## Cd<sub>3</sub>MgGe<sub>2</sub>O<sub>8</sub> (space group R-3m, No. 166)
r²SCAN results
energy of formation: -1.7 eV/atom

## AuSbSe (space group Pc, No. 7)
r2SCAN+rVV10 results
hole density of states mass: 0.94 m_e
effective density of valence states at 300 K: 2.3e+19 per cm³
distance to the next valence band: 0.96 eV

## Sr2YFeO5 (space group Cmc21), at 300 K
r2SCAN+U results
lattice thermal conductivity: 3.7 W/(m K)
isotopically pure lattice thermal conductivity: 3.7 W/(m K)
lattice thermal conductivity in 100 nm grains: 2.9 W/(m K)
lattice thermal diffusivity: 1.5 mm²/s
isochoric heat capacity: 2.40 MJ/(m³ K)
heat capacity weighted anharmonic linewidth percent of frequency: 2.3

## HfNiAl4 (space group Cmcm)
r²SCAN results
states at the Fermi level per eV per atom of its element (Hf 5d): 0.70
states at the Fermi level per eV per atom of its element (Ni 3d): 0.26
states at the Fermi level per eV per atom of its element (Al 3p): 0.13

## Sn<sub>4</sub>AgNi<sub>3</sub>Y<sub>2</sub> (space group P-4m2, No. 115)
r²SCAN results
states at the Fermi level per eV per atom of its element (Y 4d): 0.58
states at the Fermi level per eV per atom of its element (Ni 3d): 0.47
states at the Fermi level per eV per atom of its element (Ag 4d): 0.066
states at the Fermi level per eV per atom of its element (Sn 5s): 0.034
states at the Fermi level per eV per atom of its element (Sn 5p): 0.28

## Sn<sub>3</sub>KAs<sub>3</sub> (space group Pnma, No. 62)
DD-r2SCANH with spin-orbit coupling results
calculated band gap: 0.9 eV

## CdLaAg2 (space group R-3m)
r²SCAN results
calculated band gap: 0.0 eV

## Mg3Pt2Ga4 (space group C2/m)
r²SCAN results
states at Fermi level with spin-orbit coupling: 0.26 per eV per atom

## Pb<sub>2</sub>BO<sub>3</sub>Br (space group P321, No. 150), Be-for-B substitution, at the allowed chemical potentials that minimize its formation energy
r2SCAN with HSE06 band edges results
remark: further charges may be stable
formation energy with Fermi level at valence band top (charge 0): 1.68 eV
formation energy with Fermi level at valence band top (charge -1): 2.49 eV

## alpha-ZrBa<sub>2</sub>F<sub>8</sub>
r²SCAN results
mean Bader charge (Ba): 1.76 e
mean Bader charge (Zr): 2.86 e
mean Bader charge (F): -0.80 e

## BiZr<sub>8</sub> (space group I4/mmm, No. 139)
r²SCAN results
nearest neighbours (Zr–Zr): 3.12 Å
nearest neighbours (Zr–Bi): 3.20 Å

## MgLi<sub>2</sub>Cl<sub>4</sub> (space group Cmmm, No. 65)
r²SCAN results
remark: doubtful
hole mass (harmonic mean over directions): 1.478 m_e

## rhombohedral Ni<sub>3</sub>Se<sub>2</sub>
r²SCAN results
elastic constant (C11): 199 GPa
elastic constant (C12): 101 GPa
elastic constant (C13): 65.6 GPa
elastic constant (C33): 197 GPa
elastic constant (C44): 51.7 GPa
elastic constant (C14): 3.8 GPa

## Pt4SeS3 (space group P2)
r²SCAN results
density: 11.10 g/cm³
energy above competing phases: 45 meV/atom
cohesive energy: 4.73 eV/atom

## ZnCaGe (space group P4/nmm, No. 129)
r²SCAN results
density: 4.702 g/cm³
mean distance to the nearest neighbour: 2.786 Å
lattice constant a: 4.248 Å
lattice constant c: 6.971 Å
mean distance from the Zn site to its 12 nearest neighbours: 2.913 Å

## Lu0.1Bi0.9VO4 (space group I41/a), random alloy
HSE results
calculated band gap: 3.3 eV

## LaPb<sub>3</sub> (100)/AgCl (100) contact
r2SCAN+rVV10 with HSE06 band edges results
remark: this method failed a lab check: a barrier's change between two metals on one substrate
electron barrier: 0.22 eV
hole barrier: 2.14 eV

## Zn<sub>4</sub>HgS<sub>3</sub>Se<sub>2</sub> (space group Imm2, No. 44)
Stillinger-Weber (force field) results
lowest optical phonon at the zone centre (negative if imaginary): 46.66 cm⁻¹

## IrY<sub>6</sub>Br<sub>10</sub> (space group P-1, No. 2)
r2SCAN+rVV10 results
hole mass (at 4° from c): 0.62 m_e
hole mass (at 15° from [1−10]): 3.0 m_e
hole mass (at 23° from the normal to the bc plane): 5.8 m_e

## Tc<sub>2</sub>P<sub>3</sub> (space group C2/m, No. 12), electrons as charge carriers
r2SCAN + SOC results
remark: The undoped crystal's own electrons and holes change the coefficient by 10 μV/K or more up to 10²¹ per cm³ at 300 K, up to 10²¹ at 600 K and up to 10²¹ at 900 K, and the second set's often at heavier doping and lower temperature too. Those values, of which some even have their sign reversed, hang on the overlap, and on giving electrons and holes the same relaxation time. r2SCAN can close a real gap. HSE06 gives these bands no gap
Seebeck coefficient at 900 K (doping 1e+18 per cm³): 6 μV/K
Seebeck coefficient at 900 K (doping 1e+19 per cm³): 6 μV/K
Seebeck coefficient at 900 K (doping 1e+20 per cm³): 6 μV/K
Seebeck coefficient at 900 K (doping 1e+21 per cm³): 4 μV/K

## Ru<sub>3</sub>MoY<sub>2</sub> (space group R-3m, No. 166)
r²SCAN results
permittivity at 633 nm (ε1): -0.19
permittivity at 633 nm (ε2): 32

## tetragonal BeAg2GeS4 (space group I-4, No. 82)
r2SCAN shifted to the HSE06 gap results
refractive index at long wavelengths: 2.48
electronic permittivity: 6.15
refractive index at 589 nm: 2.64
birefringence at long wavelengths: 0.062
birefringence at 589 nm: 0.059
onset of direct absorption at 1 per μm: 2.80 eV

## B82-Zr2Al (space group P63/mmc), dilute Mn solute
r²SCAN results
remark: it replaces Al; with a chemical potential of -1.16 eV for the replaced atom
heat of solution from its element: 0.29 eV

## Ga<sub>5</sub>In<sub>2</sub>Sb<sub>7</sub> (space group P1, No. 1), Al-for-In substitution, sublattice concentration 1/4
MS1 results
calculated gap between filled and empty levels: 0.175 eV

## MoSeS<sub>3</sub>Cl (space group P-1, No. 2)
r2SCAN+rVV10 shifted to the HSE06 gap results
calculated onset above band gap: 0.32 eV
onset of direct absorption at 10 per μm: 2.85 eV
direct absorption at 589 nm: 0.00 per μm
efficiency of an ideal solar cell 0.5 μm thick by direct absorption: 10.7 %

## amorphous (HfO<sub>2</sub>)<sub>0.734</sub>(Al<sub>2</sub>O<sub>3</sub>)<sub>0.266</sub>
r2SCAN+rVV10 results
remark: a learned potential made the glass
electronic dielectric constant: 3.86
static dielectric constant: 17.0

## Cu<sub>2</sub>Ca<sub>2</sub>Si (space group C2/c, No. 15)
r²SCAN results
permittivity at 633 nm (ε1): -5.3
permittivity at 633 nm (ε2): 18

## Ta<sub>2</sub>Se in contact with AlSb (110)
r2SCAN with HSE06 band edges results
remark: this method failed its lab check
electron barrier: 1.44 eV
hole barrier: 0.13 eV

## cubic SrGeO<sub>3</sub>, start: r²SCAN
G₀W₀@r2SCAN results
least direct gap by G0W0 from r2SCAN: 3.32 eV
excess of the least direct gap over the band gap by G0W0 from r2SCAN: 0.74 eV
observed: smallest direct gap = 3.5 eV (cubic perovskite)

## Ba2Ce3S8 (space group C2/m)
r2SCAN+rVV10 results
energy above hull: 101 meV/atom
cohesive energy: 5.36 eV/atom
density: 3.92 g/cm³

## HgKSb (space group P6<sub>3</sub>/mmc, No. 194)
r2SCAN + SOC results
remark: The undoped crystal's own electrons and holes change the coefficient by 10 μV/K or more up to 10¹⁸ per cm³ at 300 K, up to 10²⁰ at 600 K and up to 10²⁰ at 900 K, and the second set's often at heavier doping and lower temperature too. Those values, of which some even have their sign reversed, hang on the gap, and on giving electrons and holes the same relaxation time. r2SCAN usually makes a gap too narrow. HSE06 gives these bands a gap of 0.29 eV
undoped Seebeck coefficient (a, 300 K): -164 μV/K
undoped Seebeck coefficient (a, 600 K): -118 μV/K
undoped Seebeck coefficient (a, 900 K): -104 μV/K
undoped Seebeck coefficient (c, 300 K): 13 μV/K

## TiSi<sub>2</sub> (021) (Cmcm)/InF<sub>3</sub> (10-14) contact
r2SCAN+rVV10 with HSE06 band edges results
remark: this method failed a lab check: a barrier's change between two metals on one substrate
electron barrier: 0.892 eV
hole barrier: 5.55 eV